ordered In0.875Al0.125Sb (#38), neutral aluminum-on-indium antisite defect (site 2 of 4), calculated in a cell of 32 atoms
functional: HSE06
computed largest Eg near the Fermi energy: 0.529 eV
computed HOMO-LUMO gap: 0.529 eV

ordered Si0.5Ge0.1875Sn0.3125 (#1), lead-on-tin substitution (next to 1 Ge and 3 Si), 1 in every 10 substituted
functional: r²SCAN+SOC
computed largest Eg near the Fermi energy: 0.218 eV
computed HOMO-LUMO gap: 0.218 eV

ordered CdSe0.8Te0.2 (#82)
functional: DD-r²SCANH+SOC
computed largest Eg near the Fermi energy: 1.623 eV
computed HOMO-LUMO gap: 1.623 eV
experiment: CdSe0.8Te0.2 (alloy, P63mc): band gap = 1.56 eV (film, optical absorption)

Cu2ZnGeS3Te (#8), neutral zinc-on-tellurium antisite defect, calculated in a cell of 32 atoms
functional: DD-PBE0+SOC
computed largest Eg near the Fermi energy: 0.527 eV
computed HOMO-LUMO gap: 0.527 eV

wurtzite-kesterite Ag2ZnSiS4
functional: r2SCAN
computed largest Eg near the Fermi energy: 2.249 eV
computed HOMO-LUMO gap: 2.249 eV
experiment: optical gap = 3.28 eV